Computed values

P6_3/mmc Cd(0001)/F-43m YPtSb(110) interface by r2SCAN+rVV10 → shortest interatomic distance across the interface 2.78 Å, potential step due to the interface dipole 0.31 eV
trigonal F6RbTlZn (P312, No. 149) by r2SCAN with spin–orbit coupling → SOC-induced valence-band spin splitting 8 meV, conduction-band spin splitting 0.00 meV
hexagonal iron germanide (P6/mmm, No. 191) by r2SCAN+rVV10 → calculated band gap 0.00 eV [measured: band gap = 0 eV (hexagonal kagome (CoSn type), metallic, no gap)]
triclinic FSe2 (P1, No. 1) by r2SCAN+rVV10 → ratio of bulk modulus to shear modulus 1.89, P-wave velocity VP 2.67 km/s, sound velocity vT (shear mode) 1.49 km/s, average sound speed v_avg 1.66 km/s, θ_Debye 176 K, minimum lattice thermal conductivity 0.40 W/m-K
rhombohedral CaO12P3SnTi (R3c, No. 161) by HSE06 → calculated minimum direct band gap 2.52 eV, calculated band gap including spin-orbit coupling 2.52 eV
trigonal C3HBN (P-3m1, No. 164) by r2SCAN+rVV10 → magnetization M 0.00 μ_B/atom
RuIr3 (P-6m2) by BEEF-vdW → calculated band gap 0.00 eV
orthorhombic Al4Pd2Sc (Pnma, No. 62) by r2SCAN → ε2^inter(0.5 eV) 70, ε2^inter(0.75 eV) 44, ε2^inter(1 eV) 36, ε2^inter(1.25 eV) 27, ε2^inter(1.5 eV) 20, ε2^inter(2 eV) 16
cubic NiRu (Pm-3m, No. 221) by PBEsol → ρ_calc 11.12 g/cm³, average distance from each atom to its closest neighbor 2.493 Å, length of lattice vector a 2.878 Å, average Ru-site bond length (8 nearest neighbors) 2.493 Å
Sc2Zn3Al (P63/mmc) by r2SCAN → position of the reflectivity dip 400 nm, reflectance R(λ_dip) 37 %
trigonal Al2Ga3La3O14Sn (P321, No. 150), temperature: 300 K by r2SCAN → cubic anharmonicity of the forces at classical thermal amplitudes as a percentage of the harmonic term 15, percentage of the inverse lifetime of heat-carrying phonons due to four-phonon collisions 24, percent of lattice heat conduction due to interband phonon tunneling 46
trigonal Cl9Mg2SnTl3 (P-3m1, No. 164) by r2SCAN shifted to the HSE06 gap with spin–orbit coupling → n∞ 1.97, ε∞ 3.87, n at 589 nm 2.03, birefringence in the long-wavelength limit 0.015, birefringence (λ = 589 nm) 0.015, Abbe number 21